Formula & Space group & Case & experiment & Theory & Remark & Result \\
\hline
Au2MoO4 & Fd-3m & - & - & LDA & - & theoretical lowest direct bandgap 0.393 eV \\
PdF2-type CoF2 & - & - & CoF2 (P42/mnm): volume 11.69 Å³/atom (diffraction) & r²SCAN+U & - & atomic volume 10.8 Å3/atom \\
Ba2HFCl2 & P-4m2 & - & - & TPSS & - & atomic volume 23.3 Å3/atom \\
SrMgAg2Si2 & P-3m1 & - & - & PBEsol & - & C33 89.58 GPa; C44 30.40 GPa; isotropically averaged Drude plasma energy 4.757 eV; in-plane Drude plasma frequency 4.998 eV; Drude plasma frequency for light polarized along c 4.234 eV; direction-averaged ρλ 15.15 10⁻¹⁶ Ω m² \\
Sc(NH3)Br3 & P-1 & - & - & r²SCAN+rVV10 & - & second-order elastic constant C44 4.7 GPa; second-order elastic constant C55 7.5 GPa; second-order elastic constant C66 4.7 GPa; second-order elastic constant C14 -2.1 GPa; second-order elastic constant C15 -0.9 GPa; second-order elastic constant C16 0.5 GPa \\
Cs6O2ClBr & Cmmm & - & - & TASK & doubtful & hole eff. mass (directional harmonic avg.) 1.331 m0 \\
PtPdPb4 & P4/mmm & - & - & PET-OMat-S (machine-learned potential) & without LO-TO splitting & highest-frequency Γ mode without LO–TO splitting 109 1/cm \\
HfZr6In & P4/mmm & - & - & r²SCAN & metallic, and in good metals electrons carry most of the heat & K/G 2.28; compressional wave velocity 4.47 km/s; transverse elastic wave velocity vt 2.35 km/s; mean acoustic wave velocity 2.63 km/s; Debye characteristic temperature 276 K; amorphous limit of the lattice thermal conductivity 0.63 W/mK \\
Li2NaInCl6 & R3 & -2.4% (10-10) biaxial strain, out-of-plane dimension fixed & - & r²SCAN & - & strain energy Es 5.492 meV/atom; ⟨σ∥⟩ (tension positive) -1.766 GPa \\
NiRuIrPt & P4mm & - & - & r²SCAN & - & ρλ figure of merit along the worst transport axis 10.3 ×10⁻¹⁶ Ω m²; charge-current spin polarization Pj -4 % \\
CaSe2O5 & Pbcn & - & - & r²SCAN & - & minimum Se–O interatomic distance 1.66 angstrom; minimum Ca–O interatomic distance 2.34 angstrom \\
ZrTi3Nb3 & - & (001)-oriented film, thickness t ≈ 15 Å (ordered-cell indices), Hf substitution at the outermost Zr sites & - & PBEsol & - & WF 3.50 eV \\
B2 ScPt & Pm-3m & - & - & r²SCAN & - & unscreened Drude plasma energy 7.45 eV; energy of the lowest-lying plasmon 2.63 eV; width of the transparent region above the plasmon frequency 0.00 eV; LSPR quality factor −ε′/ε″ (λ = 633 nm) 0.98; solar absorptance αs (opaque) 34 %; luminous transmittance of a 10 nm thick film 56 % \\
Ba2TiSnO6 & Fm-3m & titanium-on-tin antisite (Ti_Sn) & - & r²SCAN with HSE06 band edges & further charges may be stable & ZPL energy for hole capture by the -1 charge state 3.71 eV; Franck–Condon shift for hole capture at charge -1 0.53 eV; mean phonon energy ħω for hole capture at q = -1 76 meV; lower bound on the HR factor for hole capture at charge -1 7.0; classical barrier for nonradiative hole capture in charge state -1 4.75 eV; PL peak position for radiative hole capture by the -1 charge state 3.18 eV \\
Cr2AlB2 MAB phase & - & - & - & r²SCAN & - & second-order elastic constant C11 505 GPa; second-order elastic constant C12 94.2 GPa; second-order elastic constant C13 73.3 GPa; second-order elastic constant C22 423 GPa; second-order elastic constant C23 108 GPa; second-order elastic constant C33 388 GPa \\
M-YTaO4 & - & tungsten-for-tantalum substitution (W_Ta) & - & HSE06 & further charges may be stable & E(1+/0) - E_VBM 3.73 eV; E_CBM - E(1+/0) 1.98 eV; E(0/1-) - E_VBM 4.54 eV; E_CBM - E(0/1-) 1.18 eV; E(1-/3-) - E_VBM 5.53 eV; E_CBM - E(1-/3-) 0.18 eV \\
IrPdZnGa & P4mm & - & - & r²SCAN & - & unscreened Drude plasma energy 5.64 eV; lowest principal unscreened plasma frequency 4.93 eV; energy of the lowest-lying plasmon 19.16 eV; LSPR quality factor −ε′/ε″ (λ = 633 nm) 0.21; solar absorptance αs (opaque) 44 %; luminous transmittance of a 10 nm thick film 33 % \\
Ti2FeRu4RhB2(10-2) surface & P2/m & - & - & r²SCAN & - & surface energy γ 2.72 J m-2 \\
diamond-cubic Ge & Fd-3m & C on Ge's site next to S on Ge's site & - & HSE06 & shallow levels aren't counted & maximum stable charge 1 e; lowest stable charge state q_min 0 e \\
Hf6Ga2Al & P-62m & - & - & r²SCAN & - & Al quadrupolar coupling magnitude 1.24 MHz; highest nuclear quadrupole resonance frequency of aluminum 0.373 MHz \\
Fe2Ga3N5 & I-4m2 & temperature: 300 & - & r²SCAN & without scattering by spins & r2SCAN-BTE phonon thermal conductivity at 300 K, maximised over all directions 114.71 W/mK; isotopically pure average lattice thermal conductivity at 300 K (r2SCAN, BTE) 115.50 W/mK; lattice thermal conductivity κa at 300 K from r2SCAN BTE calculations 114.71 W/mK; κ_lat,b (300 K, BTE, r2SCAN) 114.71 W/mK; lattice contribution to the c-axis thermal conductivity at 300 K from Boltzmann transport theory at the r2SCAN level 82.70 W/mK \\
rock salt NaBr & - & - & refractive index 1.641 (at 589 nm, 298 K) & PBE0 & of the electrons alone, at long wavelengths & n 1.64; birefringence Δn 0.000 \\
Sb4Se3 & Pnma & at 0.5 gigapascals & - & HSE06+D3(BJ) & - & theoretical lowest direct bandgap 1.772 eV \\
C14H10FN3O & P-1 & - & - & r²SCAN+rVV10 & - & energy above the ground-state hull 272 meV/atom; cohesion energy 5.27 eV/atom; mass per unit volume 1.53 g cm⁻³ \\